Within r²SCAN+rVV10 shifted to the HSE06 gap, Cs3DyLa2Se6 (C2/m) is found to have a refractive index at 589 nm (perpendicular to the ab plane) of 2.32, a refractive index at 589 nm (along b) of 2.43 and a refractive index at 589 nm (along a) of 2.43.
Within r2SCAN, CaZrO3 (R3c) is found to have a volume of 13.2 Å³/atom. In experiments on CaZrO3 (Pm-3m), the volume is 12.99 Å³/atom (diffraction).
Within r²SCAN with HSE06 band edges, an oxygen vacancy defect (VO) in Mo2O9SbY (C2/c) (at (0.08, 0.01, 0.9), Wyckoff 8f) is found to have a zero phonon line (hole capture at charge +1) of 2.31 eV, a relaxation energy (hole capture at charge +1) of 1.37 eV, a mean phonon energy (hole capture at charge +1) of 57 meV, a classical barrier to nonradiative capture (hole capture at charge +1) of 0.16 eV, an emission peak if radiative (hole capture at charge +1) of 0.93 eV and an emission width at 300 K (hole capture at charge +1) of 0.74 eV.
Within r²SCAN+rVV10, cubic Nb3Sn (110) on rhombohedral LaAlO3 (11-20) (remark: this method failed a lab check: work of separation) is found to have a work of separation of 2.16 J/m².
MoPt2 (Immm) (-1.5% uniaxial deformation along [100], cell otherwise fixed) was studied in MEAM (force field), where its lowest optical phonon at the zone centre (negative if imaginary) equals 93.75 cm⁻¹.
Within r2SCAN, CuCNH2S2 (P2_12_12_1) (remark: signs depend on the cell's orientation) is found to have a piezoelectric stress coefficient (e14) of -0.12 C/m², a piezoelectric stress coefficient (e25) of -0.06 C/m² and a piezoelectric stress coefficient (e36) of 0.01 C/m².
Within r2SCAN, Mn7Sc2 (P1) is found to have a formation energy of -0.07 eV/atom.
Within mBEEF, BiCa2NbO6 (C2/m) is found to have an electron effective mass of 0.47 m_e.